crystal & space group & system & theory & average volume per atom [Å3/atom] & experimental value \\
\hline
LiBaAlF6 (lithium barium aluminum fluoride) & P2_1/c & - & DFT (r2SCAN) & 12.8 & volume 12.84 Å³/atom (296 K, diffraction) \\
intermetallic MoRu2 & Cmcm & - & MACE-MPA-0 (machine-learned potential) & 14.6 & - \\
intermetallic SrPt2Zn3 & P6/mmm & - & mBEEF & 18.1 & - \\
Fe6Ir2RhAu3 & C2/m & - & hybrid DFT (HSE06) & 14.5 & - \\
Al4 N1 P2 Sb1 & P-4m2 & - & DFT (LDA) & 18.6 & - \\
intermetallic Ti2TaMo6 & C2/m & - & PET-MAD-S 1.6 (machine-learned potential) & 16.0 & - \\
antifluorite Rb2S & - & - & r²SCAN+rVV10 & 38.1 & volume 37.31 Å³/atom (diffraction) \\
SrBe6ON4 & C2/c & - & DFT (r2SCAN) & 8.3 & - \\
Pb3 Se3 Sn1 Te1 & Amm2 & ε_biax = -3% in the (001) plane & DFT (PBEsol) & 28.0 & - \\
RbBiCl14 (rubidium bismuth chloride) & P1 & - & r²SCAN+rVV10 & 28.8 & - \\
Ge1 Ni1 O3 & R-3 & - & r²SCAN+U+rVV10 & 9.6 & - \\
Cs2Mo3O10 (cesium molybdenum oxide) & C2/c & - & DFT (r2SCAN) & 19.5 & - \\
As2 Ca1 O2 Sc2 Sr1 & Pm & - & rVV10 & 22.1 & - \\
intermetallic HfVW2 & Cmmm & - & BEEF-vdW & 16.6 & - \\
LaBiAl2O6 (lanthanum bismuth aluminum oxide) & Imm2 & [100] axis strained uniaxially by +1.5% & DFT (LDA) & 10.7 & - \\
H6 Li1 N3 Sn1 & P2_1/c & - & r²SCAN+rVV10 & 10.5 & - \\